Calculated properties

With r2SCAN meta-GGA, we obtain for Pd₇Ru (Fm3̄m, #225) a calculated electronic band gap of 0.00 eV. Calculations on F₉Fe₃Tl (Amm2, #38) with HSE06 hybrid DFT yield a calculated electronic band gap of 1.20 eV. Calculations on F₂Fe₂OSe₂Sr₂ (I4/mmm, #139) with HSE06 hybrid DFT yield a calculated electronic band gap of 3.02 eV. With HSEsol+SOC, we obtain for AgCu₂S₄Si (I4̄2m, #121) a calculated electronic band gap of 0.00 eV. Calculations on MgGeTeO6 (P312) with G0W0 with spin-orbit coupling yield a calculated electronic band gap of 3.00 eV. Calculations on C14H4N4F6 (P-1) with r2SCAN+rVV10 yield a calculated electronic band gap of 2.28 eV. With HSE06 hybrid DFT, we obtain for ordered Ti₂Mo₀.₅W₀.₅SeTe₅ (Cm, #8) a calculated electronic band gap of 0.00 eV. With HISS+SOC, we obtain for AuSrZn (Imma, #74) (at the lattice parameters of SrRhZn) a calculated electronic band gap of 0.00 eV. With r2SCAN+rVV10, we obtain for Bi₂Se₃ (R3̄c, #167) a calculated electronic band gap of 0.83 eV. Experiment gives Bi2Se3 (R-3m) an optical gap of 0.29 eV (295 K, onset of interband absorption in infrared transmittance). Calculations on IKO₆Sr₂ (R3̄, #148) with HSE06 hybrid DFT yield a calculated electronic band gap of 4.69 eV. With HSE06 hybrid DFT, we obtain for K2AgAsBr6 (R-3) a calculated electronic band gap of 1.91 eV. With HSE06 hybrid DFT, we obtain for BaCs₂Ga₄O₃₂Sb₈Zn₄ (P2, #3) a calculated electronic band gap of 3.50 eV. With HSE06 hybrid DFT, we obtain for ordered Cd₀.₂₅Hg₀.₂₅Zn₀.₅S (Cm, #8) a calculated electronic band gap of 2.00 eV. Calculations on BaCr₂La₂O₉Ti (Cmmm, #65) with HSE06 hybrid DFT yield a calculated electronic band gap of 3.48 eV. With optPBE-vdW, we obtain for Sc4O (Cmce) a calculated electronic band gap of 0.00 eV. Calculations on STi₂ (P3̄m1, #164) (at the lattice parameters of Hf₂S) with DFT (PBEsol) yield a calculated electronic band gap of 0.00 eV. Measurements on unstrained STi2 (Pnnm) find a band gap of 0 eV (metallic, no gap). With HSE06 hybrid DFT, we obtain for CsNi(SeO4)2 (R-3) a calculated electronic band gap of 2.26 eV. With HSE06 hybrid DFT, we obtain for ordered Cs₀.₂₅Rb₀.₂₅Na₀.₅Br (P2/m, #10) a calculated electronic band gap of 5.24 eV. With HSE06 hybrid DFT, we obtain for AgK₂Pa₂Se₆ (C2/c, #15) a calculated electronic band gap of 1.11 eV. Calculations on BiBrSr₂ (R3̄m, #166) with HSE06 hybrid DFT yield a calculated electronic band gap of 1.14 eV. With r2SCAN meta-GGA, we obtain for Ge₂NaO₁₂Sr₃Ta₂ (Pn3̄m, #224) a calculated electronic band gap of 0.00 eV. Calculations on Ir7Ni2 (P-31m) (on the lattice of Co7Ni2) with HISS yield a calculated electronic band gap of 0.00 eV. With DFT-LDA, we obtain for scheelite LuNbO₄ a calculated electronic band gap of 3.79 eV. With HSE06 hybrid DFT, we obtain for a random alloy of Bi1.267As0.733Te3 (R-3m) a calculated electronic band gap of 0.86 eV. With rev-vdW-DF2, we obtain for Cu2CdSnTe4 (I-4) a calculated electronic band gap of 0.00 eV. Calculations on LaMgPbPr (F4̄3m, #216) with r2SCAN meta-GGA (remark: 4f levels left out) yield a calculated electronic band gap of 0.00 eV. Calculations on InLa₂Ru₂ (Immm, #71) with r2SCAN meta-GGA yield a calculated electronic band gap of 0.00 eV. Calculations on C₂H₁₂Ga₂N₂ (P2₁/c, #14) (+2.25% [001]/[010] shear strain) with rVV10 yield a calculated electronic band gap of 4.50 eV. Calculations on KTl2TaO4 (Cm) with DD-RSH-CAM yield a calculated electronic band gap of 4.74 eV. Calculations on Sr4Cu2O7 (P21/c) with DD-r2SCANH with spin-orbit coupling yield a calculated electronic band gap of 2.23 eV. With r2SCAN meta-GGA, we obtain for FeGeSc (I4/mmm, #139) a calculated electronic band gap of 0.00 eV. Calculations on B₂CrV (C2/m, #12) (periodic 2/2 multilayer) with BEEF-vdW yield a calculated electronic band gap of 0.00 eV.